How well do first-principles methods describe hcp Re (P63/mmc)?

Lattice constant a: calculated: optB88-vdW 2.78 Å; PBE 2.774 Å; revTPSS 2.747 Å; rev-vdW-DF2 2.766 Å; LDA 2.737 Å; r²SCAN 2.757 Å; PBEsol 2.751 Å; PBE+D3 2.757 Å; HSE06+D3 2.724 Å; PBE0 2.75 Å; vdW-DF2 2.837 Å; vdW-DF3-opt2 2.764 Å; HSE06 2.748 Å; revPBE+D3 2.749 Å | expt.: 2.76 Å (hexagonal); 2.761 Å (295 K, x-ray diffraction); 2.761 Å (hcp, 293 K); 2.758 Å (hexagonal close-packed)
C13: calculated: rVV10 202 GPa; r2SCAN0 222 GPa; HSE06 228 GPa; r²SCAN 228 GPa; EAM (force field) 234 GPa; PBE 216 GPa; LDA 244 GPa; optB88-vdW 219 GPa; r2SCAN+D3 233 GPa; PBE0 214 GPa; PBEsol 241.5 GPa; BEEF-vdW 205 GPa; HSEsol 238 GPa; r2SCAN+D4 233 GPa | expt.: 206 GPa (single crystal, 298 K, adiabatic); 195.9 GPa (hexagonal, single crystal, 293 K, ultrasonic)
Entropy at 300 K: calculated: r²SCAN 37.27 J/(K mol Re); PBEsol 36.54 J/(K mol Re); PET-OMAD-S (machine-learned potential) 37.78 J/(K mol Re) | expt.: 36.9 J/(mol K) (standard entropy, 298.15 K, evaluated compilation); 8.73 cal/(mol K) (standard entropy, 298.15 K); 37 J/(mol K) (standard entropy, 298 K)